First-principles data

1. Na2CaP2S6·8H2O (C2/c, no. 15): r2SCAN+rVV10 dNN(H–O) 0.98 Å, dNN(P–S) 2.01 Å, dNN(Na–O) 2.33 Å, dNN(Ca–O) 2.42 Å
2. Dy2ReO5 (I4/m, no. 87): r²SCAN effective hole mass parallel to the ab plane 11 m₀, m*h,∥c 1.4 m₀
3. BiMnSnO6 (Pc, no. 7): r2SCAN+U magnetic moment per atom 0.00 μ_B/atom
4. alpha-Al2O3 (R-3c), In on Al's site: r2SCAN with HSE06 band edges E(0/−1) - E_VBM 7.53 eV, E_CBM - E(0/−1) 0.56 eV, E(−1/−2) - E_VBM 7.53 eV, E_CBM - E(−1/−2) 0.56 eV
5. SrGaTeO5 (C2/c, no. 15): r²SCAN dNN(Ga–O) 1.85 Å, dNN(Te–O) 1.99 Å, dNN(Sr–O) 2.52 Å
6. Sn3O4 (Pbam, no. 55), holes: r2SCAN + SOC (remark: The undoped crystal's own electrons and holes change the coefficient by 10 μV/K or more up to 10¹⁸ per cm³ at 900 K, and the second set's often at heavier doping and lower temperature too. Those values hang on the gap, and on giving electrons and holes the same relaxation time. r2SCAN usually makes a gap too narrow. HSE06 gives these bands a gap of 1.77 eV) Seebeck coefficient S at T = 900 K and doping concentration 1e+18 cm⁻³ 672 μV K⁻¹, Seebeck coefficient S at T = 900 K and doping concentration 1e+19 cm⁻³ 486 μV K⁻¹, Seebeck coefficient S at T = 900 K and doping concentration 1e+20 cm⁻³ 290 μV K⁻¹, Seebeck coefficient S at T = 900 K and doping concentration 1e+21 cm⁻³ 108 μV K⁻¹
7. Na2Zn3SnAs4 (Cm): HSE06 computed min. direct gap 0.27 eV, bandgap calculated with spin–orbit coupling (SOC) 0.21 eV, computed lowest direct bandgap including spin-orbit interaction 0.21 eV
8. alpha-CaSiO3 (C2/c, no. 15), oxygen vacancy (VO), 8f (0.15, 0.15, 0.19), growth conditions giving the lowest defect formation energy: r2SCAN with HSE06 band edges (remark: further charges may be stable) defect formation energy at mid-gap 1.06 eV
9. Cu3Ga3Al (P-3m1, no. 164): r²SCAN minimum over directions of the r2SCAN phonon-limited resistivity ρ at 300 K 7.92 uOhm cm, ρ_max/ρ_min over crystal directions in r2SCAN 1.69, r2SCAN electron-phonon resistivity at 77 K in the Ziman approximation 1.52 uOhm cm, r2SCAN phonon-limited TCR at 300 K 0.360 % per K, τ_Drude (300 K, r2SCAN) 11.3 fs, r2SCAN plasma frequency 6.88 eV
10. Ti10AuSn6 (P-31m): r²SCAN Drude plasma energy ħΩ_p 1.88 eV, r.m.s. Fermi speed 2.20 ×10⁵ m/s, ρλ 32.8 ×10⁻¹⁶ Ω m², minimum plasma frequency 1.87 eV, maximum plasma energy ħω_p 1.88 eV, resistivity × MFP along the best axis 32.1 ×10⁻¹⁶ Ω m²
11. Ba2In2O5 (Ima2), +2% biaxial strain in the (001) plane: DD-PBE0+SOC computed band gap Eg 2.67 eV; vs experiment: Ba2In2O5 (Ima2): optical gap 2.94 eV (at an unstated temperature, by diffuse reflectance spectroscopy, on a polycrystal)
12. Hf2TaMoSi2 (Pmn21, no. 31): PET-OMAD-S (machine-learned potential) (remark: without LO-TO splitting) ω_max(Γ) 401 cm^-1
13. Sr2Au2Ge3 (Cmcm, no. 63): r²SCAN mean net atomic charge of Sr from Bader analysis 1.40 e, mean net atomic charge of Au from Bader analysis -0.71 e, mean net atomic charge of Ge from Bader analysis -0.46 e
14. Sc4RhIr2 (R-3m, no. 166): r²SCAN real permittivity ε′ at 633 nm -4.3, imaginary part of the dielectric constant at a wavelength of 633 nm 21
15. Mg3In3Sn2 (Pmmm, no. 47): r²SCAN number of 5s electrons per indium atom in filled states 1.5, occupied In 5s band centre relative to EF -4.95 eV, number of 5p electrons per indium atom in filled states 2.3, occupied In 5p band centre relative to EF -3.51 eV, number of 5s electrons per tin atom in filled states 1.6, occupied Sn 5s band centre relative to EF -6.99 eV
16. Na2CdGeO4 (I-4, no. 82): r²SCAN (remark: without LO-TO splitting) ω_max(Γ) 740 cm^-1